crystal, symmetry, system, theory, remark, result, measured
Hf3ZrO8, "P-1, No. 2", hydrogen interstitial, HSE06 hybrid DFT, -, transition level above valence band (+1/-1) 3.97 eV; transition level below conduction band (+1/-1) 1.54 eV, -
V2PdAgS4, "P-3m1, No. 164", -, GGA-PBEsol, doubtful, resistivity from phonons at 300 K (in the basal plane) 50.98 μΩ cm; resistivity from phonons at 300 K (along c) 553.0 μΩ cm; electron-phonon coupling constant λ 0.238; electrons' mean free path at 300 K 4.808 nm, -
SrCa2O3, "P-3m1, No. 164", "oxygen interstitial, optimal growth conditions for forming the defect", r2SCAN with HSE06 band edges, -, formation energy with Fermi level at valence band top (charge +1) 1.55 eV; formation energy with Fermi level at valence band top (charge 0) 2.15 eV; formation energy with Fermi level at valence band top (charge -1) 5.57 eV; formation energy with Fermi level at valence band top (charge -2) 8.40 eV, -
In2AsP, "I-42d, No. 122", indium-site vacancy, r2SCAN+rVV10 with HSE06 band edges, further charges may be stable, zero phonon line (hole capture at charge -3) 0.68 eV; relaxation energy (hole capture at charge -3) 0.08 eV; emission peak if radiative (hole capture at charge -3) 0.59 eV; emission width at 300 K (hole capture at charge -3) 0.15 eV, -
Cs4CaZn3F12, "R-3m, No. 166", -, r2SCAN meta-GGA, -, bulk over shear modulus 2.17; longitudinal sound speed 4.12 km/s; transverse sound speed 2.20 km/s; mean sound speed 2.46 km/s; Debye temperature 284 K; minimum lattice thermal conductivity 0.72 W/(m K), -
MgZrCuAu, "F-43m, No. 216", -, r2SCAN meta-GGA, -, volume 17 Å³ per atom, -
TlAl(SO4)2, P-3m1, -, r2SCAN shifted to the HSE06 gap, -, refractive index at 589 nm (across c) 1.64; refractive index at 589 nm (along c) 1.65, -
RbSrBiCl6, "P-31c, No. 163", -, r2SCAN+rVV10 shifted to the HSE06 gap, -, refractive index at long wavelengths 1.75; electronic permittivity 3.07; refractive index at 589 nm 1.79; birefringence at long wavelengths 0.022; birefringence at 589 nm 0.024; Abbe number 25, -
MgS, "P4_2/mnm, No. 136", -, GGA-PBEsol, -, volume 23 Å³ per atom, MgS (Fm-3m): volume = 17.61 Å³/atom (diffraction)
Gd2Ti2O7, "Fd-3m, No. 227", -, r2SCAN meta-GGA, -, volume 12 Å³ per atom, -
SrP, "P-62m, No. 189", "neutral phosphorus-site vacancy, Wyckoff 2e, x = 0, y = 0, z = 0.31, phosphorus-rich growth conditions", r2SCAN+rVV10, -, defect formation energy 2.5 eV, -
NbNi4Pd, "F-43m, No. 216", -, r2SCAN meta-GGA, -, log moment slope with log volume 3.57; hydrostatic bulk modulus 231 GPa, -
Ba2Bi2O2Se3, "C2/m, No. 12", -, optB86b-vdW, -, theoretical smallest direct gap 1.396 eV, -
BaLa2Si2O8, "C2/c, No. 15", -, r2SCAN meta-GGA, -, theoretical band gap 4.3 eV, -
GdScO3, R-3c, -, r2SCAN meta-GGA, -, "electrons per atom (filled shells, O 2p) 4.9; band centre from the valence band top (filled shells, O 2p) -1.88 eV", -
Sr2PN3, "Cmce, No. 64", -, HSE06 hybrid DFT, -, electronic permittivity 4.49; refractive index 2.12; birefringence 0.035; reflectance below the gap 0.129; electronic polarisability 11.1 Å³ per formula unit, -